First-principles data

Crystal & Symmetry & Case & Method & Result & experiment \\
\hline
zinc-blende gallium nitride & - & - & hybrid DFT (HSE06) & computed lowest direct bandgap 3.004 eV & band gap = 3.3 eV (cubic) \\
In2TeS4 & C2/m & -1.5% biaxial strain in the (001) plane & DFT (LDA) & computed lowest direct bandgap 1.146 eV & - \\
ZnAl2SnO6 & R3 & - & QSGW & computed lowest direct bandgap 6.158 eV & - \\
TiTeSe2S2 & P-1 & (100) biaxial strain, ε_∥ = +3.6%, ε_⊥ = 0 & r2SCAN+D3(BJ) & computed lowest direct bandgap 0.327 eV & - \\
Ga2AlSb3 & I-4m2 & - & SCAN0 & computed lowest direct bandgap 1.564 eV & - \\
θ-aluminum oxide & C2/m & biaxially strained by -2% in the (001) plane & CAM-B3LYP & computed lowest direct bandgap 10.63 eV & unstrained Al2O3 (hR10, R-3c): band gap = 8.7 eV (ceramic, >99% purity) \\
Cs4TlI4Cl & I4 & - & DFT (r2SCAN) & computed lowest direct bandgap 4.171 eV & - \\
wadsleyite (magnesium orthosilicate) & Imma & biaxially strained by +3.6% in the (001) plane & hybrid DFT (HSE06) & computed lowest direct bandgap 6.251 eV & unstrained Mg2SiO4 (forsterite, Pnma): band gap = 7.8 eV \\
potassium niobate & Pm-3m & +1% strain applied along the [001] axis & hybrid DFT (HSE06) & computed lowest direct bandgap 3.531 eV; median ħω of optical transitions 7.192 eV; strain energy per atom 1.404 meV atom⁻¹; σ_uniaxial (tensile > 0) 3.876 GPa & - \\
Mg4SnZnO6 & P-3m1 & - & DFT (r2SCAN) & computed lowest direct bandgap 1.023 eV & - \\
ordered As2Te1.5S1.5 & Cm & - & DD-r2SCANH & computed lowest direct bandgap 1.252 eV & - \\
Cs2Au2ZrS3Se & P1 & - & DD-r2SCANH & computed lowest direct bandgap 2.947 eV & - \\
cubic boron nitride & - & - & hybrid DFT (HSE06) & computed lowest direct bandgap 10.58 eV & BN (hexagonal (layered), P63/mmc): smallest direct gap = 6.42 eV (film, 300 K, photocurrent excitation spectroscopy) \\
rock-salt rubidium fluoride & - & - & HSEsol & computed lowest direct bandgap 7.761 eV & band gap = 10.3 eV (NaCl structure) \\
InSeO3F & P2_1/m & - & HSE03 & computed lowest direct bandgap 5.018 eV; hole eff. mass (directional harmonic avg.) 1.532 m_e & - \\
zinc metatitanate & Cmc2_1 & - & HISS & computed lowest direct bandgap 4.858 eV; hole eff. mass (directional harmonic avg.) 1.560 m_e & ZnTiO3 (R-3): band gap = 3.1 eV \\
MgCdZn3S5 & R3m & - & DFT (LDA) & computed lowest direct bandgap 1.463 eV & - \\
Cs6OTe2 & P-3m1 & - & DD-PBE0 & computed lowest direct bandgap 3.305 eV & - \\
2H-YCuO2 & - & - & HLE16 & computed lowest direct bandgap 3.934 eV & - \\
copper(I) tetracyanoborate & P-43m & - & B3LYP & computed lowest direct bandgap 5.192 eV & - \\
C2Sb2O6S2 & C2/c & under 6 GPa pressure & HSE06+D3(BJ) & computed lowest direct bandgap 2.520 eV & - \\
CsGaTe2 & Ama2 & - & DFT (r2SCAN) & computed lowest direct bandgap 1.790 eV & - \\
Al5P3As2 & Cm & (010) surface, 5.9 Å film & HISS & computed lowest direct bandgap 1.435 eV & - \\
GaAl2As3 & P3m1 & biaxially strained by +1% in the (10-10) plane & PBE0-1/3 & computed lowest direct bandgap 3.126 eV & - \\